## Ti [Fm-3m]
r²SCAN results
average volume per atom: 17.4 Å³/atom
experiment: Ti (P63/mmc): volume 17.66 Å³/atom (diffraction)

## CdSbS2Br [C2/m]
HSE06+D3 results
average volume per atom: 23.5 Å³/atom
experiment: volume 24.56 Å³/atom (293 K, diffraction)

## CsK2Br3 [I4/mmm]
GGA-PBEsol results
average volume per atom: 39.6 Å³/atom

## Fe2CoAl2B2 [Cmmm]
r²SCAN results
average volume per atom: 9.8 Å³/atom

## K2NaGaH6 [Fm-3m]
r2SCAN+D3(BJ) results
average volume per atom: 12.7 Å³/atom

## TaW2Ge6 [C222]
GGA-PBEsol results
average volume per atom: 15.2 Å³/atom

## SrCaIn2Al2Te4Se4 [P2]
r²SCAN results
average volume per atom: 31.6 Å³/atom

## BaPdZn3 [Pm-3m], at a pressure of 4 GPa
WC results
average volume per atom: 21.6 Å³/atom

## TiNb3Si2 [Fmm2]
mBEEF results
average volume per atom: 15.8 Å³/atom

## CuAlTe2 [I-42d], +3% biaxial strain in the (001) plane
r²SCAN results
average volume per atom: 28.1 Å³/atom

## thallium bismuth disulfide (TlBiS2) [R3m]
BEEF-vdW results
average volume per atom: 29.0 Å³/atom
experiment: TlBiS2 (R-3m): volume 26.59 Å³/atom (295 K, diffraction)

## BaSrSbI [R3m]
PET-OMat-S (machine-learned potential) results
average volume per atom: 44.1 Å³/atom

## B8 magnesium telluride, biaxially strained by +3% in the (11-20) plane
AM05 results
average volume per atom: 26.9 Å³/atom
experiment: unstrained MgTe (P63mc): volume 33.00 Å³/atom (diffraction)

## Hf2TiSi2 [C2/m]
SOGGA11 results
average volume per atom: 18.3 Å³/atom

## C9H3I2NO2S [C2/c]
HSE06+D3(BJ) results
average volume per atom: 14.8 Å³/atom

## Hf3S5Te [P31m]
r2SCAN+rVV10 results
average volume per atom: 24.4 Å³/atom

## LaFeCoP2 [I-4m2]
GGA-PBEsol results
average volume per atom: 15.3 Å³/atom

## InZrN [P3m1]
r²SCAN results
average volume per atom: 16.8 Å³/atom

## GdMg3 [Fm-3m]
r²SCAN results
average volume per atom: 24.6 Å³/atom
experiment: volume 24.41 Å³/atom (diffraction)

## Mg4PoSe3 [R-3m]
r²SCAN results
average volume per atom: 22.5 Å³/atom

## MgCd2ZnSO3 [Pm]
r²SCAN results
average volume per atom: 15.7 Å³/atom

## Ti6C2O [P42/mnm]
r²SCAN results
average volume per atom: 12.8 Å³/atom

## K2GeTeO6 [R3]
r²SCAN results
average volume per atom: 14.2 Å³/atom

## sulfur(IV) oxide (SO2) [C2/c]
r2SCAN+D3(BJ) results
average volume per atom: 13.7 Å³/atom
experiment: SO2 (Aea2): volume 18.45 Å³/atom (143 K, diffraction)

## Cs3TmBi2Se6 [C2/m]
r2SCAN+rVV10 results
average volume per atom: 32.7 Å³/atom

## Pt5Ni2 [I4/mmm], +1.5% axial strain in the [110] direction
HSE06 results
remark: doubtful: the cells may be in different spin or electronic states, so their differences needn't come from the stated change
average volume per atom: 14.2 Å³/atom

## C14H14N2O4 [P-1]
r2SCAN+rVV10 results
average volume per atom: 8.6 Å³/atom
experiment: volume 9.09 Å³/atom (120 K, diffraction)

## Cu2(SeH)Se [C2/m]
r2SCAN+rVV10 results
average volume per atom: 17.0 Å³/atom

## BaMgO2 [P3121]
r²SCAN results
average volume per atom: 17.0 Å³/atom

## tricarbon disulfide (C3S2) [Cmce], at a pressure of 0.5 GPa
LDA results
remark: doubtful: it relaxed to a cell whose proportions differ from the given one's by over 8%
average volume per atom: 17.3 Å³/atom

## Pt2CoNiAl4 [P4mm]
HSE12 results
average volume per atom: 12.8 Å³/atom

## CsNb3Se3 [P21/m]
r²SCAN results
average volume per atom: 27.9 Å³/atom